Computed values

According to r²SCAN, PtRh9Ru2 in P4/mmm has an elastic tensor component C11 of 462 GPa, an elastic tensor component C12 of 209 GPa, an elastic tensor component C13 of 203 GPa, an elastic tensor component C33 of 456 GPa, an elastic tensor component C44 of 196 GPa and an elastic tensor component C66 of 209 GPa.
According to r²SCAN, Ir3AcRa4O12 in C2/m has a ΔE_f of -2.12 eV per atom.
At the r²SCAN level, AgY2O4 in I4/mmm (remark: has imaginary modes) shows a wavenumber of the most imaginary phonon mode of -267 cm^-1.
At the r2SCAN+rVV10 level, LISe in Pna21 (at 300 K) shows a median mean free path of heat-carrying phonons of 94 nm, a v_median of heat-carrying phonons of 1.5 km s⁻¹ and a median lifetime of the phonons responsible for heat conduction of 55 ps.
According to r²SCAN, Cu2AcSrF8 in I-4 has a ΔE_f of -3.17 eV per atom.
At the r²SCAN level, Na2Bi5AuO11 in P4/mbm shows a volume of 15.4 Å³ per atom. In the lab, it shows a volume of 15.12 Å³/atom (diffraction).
At the r²SCAN level, Ga3In4P3As4 in R3m shows a volume of 24.9 Å³ per atom.
According to optPBE-vdW, Ga2Se2Te in R3m has a volume of 25.0 Å³ per atom. In the lab, Ga2Se2Te (I41md) shows a volume of 28.26 Å³/atom (diffraction).
At the r²SCAN level, Sr2OCN2 in R-3m shows a m_e* (DOS) of 1.9 m0, an effective density of states for electrons at room temperature of 6.7e+19 cm⁻³, a splitting between the lowest and second-lowest conduction bands of 1.53 eV, a hole effective mass of 1.6 m0, a hole density-of-states effective mass of 2.9 m0 and an effective density of states at the valence band edge at room temperature of 1.2e+20 cm⁻³.
At the r²SCAN level, GaIn5Pd6 in Cmmm shows a lightness (L*) of 75, an a* (CIELAB colour) of 1, a CIE 1976 b* coordinate of 4 and a CIELAB chroma C* of 4.
According to r²SCAN, a (11-1)-oriented surface of Nb2Sn2O7 in C2/m (top layer 2 O, then SnNb, from the bulk band edges) has a CBM depth below vacuum of 4.97 eV.
According to r²SCAN, a (130)-oriented surface of SnCa3H2 in Cmcm has a surface energy γ of 0.78 J m-2.